DFT results

a hybrid's calculation of manganese's light (HSE06 ΔSCF on r2SCAN+U's structure, scaled to measurement) predicts that tetragonal lithium calcium orthosilicate (Li<sub>2</sub>CaSiO<sub>4</sub>) in I-42m has a Mn²⁺ photoluminescence (PL) energy of 2.29 eV.
a hybrid's calculation of manganese's light (HSE06 ΔSCF on r2SCAN+U's structure, scaled to measurement) gives orthorhombic calcium metastannate (CaSnO<sub>3</sub>) in Pnma a Mn²⁺ photoluminescence (PL) energy of 2.045 eV.
a hybrid's calculation of manganese's light (HSE06 ΔSCF on r2SCAN+U's structure, scaled to measurement) predicts that tetragonal LiMg<sub>4</sub>Zn<sub>2</sub>AlO<sub>8</sub> in I4/mmm has a Mn²⁺ photoluminescence (PL) energy of 1.53 eV.